Computed values

Ba3CaMg8 (R3m) by DFT (r2SCAN) → R(450 nm) 56 %, R(550 nm) 63 %, R(633 nm) 75 %, R(650 nm) 75 %
MoAl3 (C2/m), calculated at 600 K by DFT (r2SCAN) → phonon frequency below which 50% of the heat is carried 101 1/cm, phonon frequency below which 90% of the heat is carried 245 1/cm
Hg3(PO4)Cl (P213) by DFT (r2SCAN) → average QTAIM atomic volume of Hg 20.4 Å^3, average QTAIM atomic volume of P 2.9 Å^3, average QTAIM atomic volume of O 14.0 Å^3, average QTAIM atomic volume of Cl 25.1 Å^3
NiBr2 (R-3m) by r²SCAN+U+rVV10 → mean atomic spin moment of nickel including its induced spin density 2 μB
Y5Si4 (Pnma) by DFT (r2SCAN) → mean energy for a set of vacant lattice sites 1.21 eV
YPaV2O8 (I-4m2) by DFT (r2SCAN) → T_Curie 17 K, molecular-field ordering temperature 23 K, θ_CW 23 K, magnon band width 10 meV, D_sw 27 meV Å², micromagnetic exchange stiffness 0.14 pJ/m
face-centered cubic Pt (100) grown on inverse perovskite Ti3InN (100) by r²SCAN+rVV10 → W_sep 5.08 J/m², minimum interfacial distance 2.38 Å, work function difference (Pt minus Ti3InN) 2.16 eV
NiP2O7 (P-1) by r²SCAN+U → main component V_zz of the EFG tensor at Ni -1.90 ×10²¹ V/m², η_Q(Ni) 0.40, absolute value of the nuclear quadrupole coupling constant of nickel 7.43 MHz, highest-frequency Ni NQR line 3.81 MHz
amorphous In52Ga48 oxide by r²SCAN with HSE06's shift (remark: a learned potential made the glass) → refractive index at 633 nm 2.012
CaCu2SiS4 (I-42m), +1.6% strain applied along the [100] axis by r²SCAN+D3(BJ) → softest optical mode frequency at q = 0 (negative if unstable) 66.48 1/cm, relative permittivity ε_r (electronic contribution, averaged over directions) 6.301, orientationally averaged refractive index in the long-wavelength limit 2.510
CsNO3 (R3m) by DFT (PBEsol) → softest optical mode frequency at q = 0 (negative if unstable) 86.54 1/cm, relative permittivity ε_r (electronic contribution, averaged over directions) 2.256, orientationally averaged refractive index in the long-wavelength limit 1.502, signed birefringence (n_ε − n_ω) -0.185; vs experimental value: CsNO3 (hexagonal, P31): refractive index 1.55
Hf2Se (P63/mmc) by DFT (r2SCAN) → net spin moment 0.00 μ_B/atom
Hf3Ge3N8 (R-3m), (11-20)-plane biaxial strain: -3% by DFT (r2SCAN) (remark: without LO-TO splitting) → highest phonon wavenumber at q = 0 (without LO–TO splitting) 897 1/cm
Ni2IrZn (Cmmm) by DFT (r2SCAN) → ρλ along the worst axis 11.8 ×10⁻¹⁶ Ω m²
CrRhPt2 (I-4m2) by DFT (r2SCAN) → net spin moment 0.00 μ_B/atom
C15H12AgN3O3S (P-1) by r²SCAN+rVV10 shifted to the HSE06 gap → static index of refraction (electronic only) 1.88, electronic part of the relative permittivity (ε_el) 3.53, refractive index at 589 nm 1.95, long-wavelength birefringence 0.310, refractive-index anisotropy at 589 nm 0.372, reciprocal dispersive power 17
WPd2NiGe2 (P-4m2), external pressure of 12 GPa by DFT (r2SCAN) → average DOS within approximately ±0.2 eV of the Fermi level 0.942 states/eV per atom
Mg2SiSe4 (I-4) by DD-r²SCANH with spin-orbit coupling → bandgap difference (lowest direct − fundamental, DD-r2SCANH) 0.03 eV
CdIrZn2 (I-4m2) by WC → average DOS within approximately ±0.2 eV of the Fermi level 0.344 states/eV per atom, mean carrier speed at the Fermi energy 6.481 10⁵ m/s
NaAc2TaS6 (R-3) by r²SCAN+rVV10 shifted to the HSE06 gap → calculated onset–gap separation (E_onset − E_gap) 0.25 eV, E_onset (direct absorption, α = 10/μm) 2.29 eV, absorption coefficient at 589 nm from direct transitions 0.80 per μm, limiting efficiency of a 0.5-micrometre-thick solar cell based on the direct absorption spectrum 19.0 %
Be3SiPS2Cl3 (I212121) by r²SCAN+rVV10 → bulk modulus K 41 GPa
YCu (I41/amd) by DFT (r2SCAN) → calculated band-gap energy 0.00 eV; vs experimental value: YCu (B2 (CsCl type), Pm-3m): band gap 0 eV (a metal, no gap)
scheelite-type barium tungstate (I41/a) by B3LYP (remark: without LO-TO splitting) → highest phonon wavenumber at q = 0 (without LO–TO splitting) 937 1/cm; vs experimental value: highest zone-centre phonon 926 cm⁻¹ (scheelite, single crystal, 300 K, Raman scattering)
Ca5Y2O8 (C2/m), (221) surface by DFT (r2SCAN) → surface energy γ 0.82 J/m²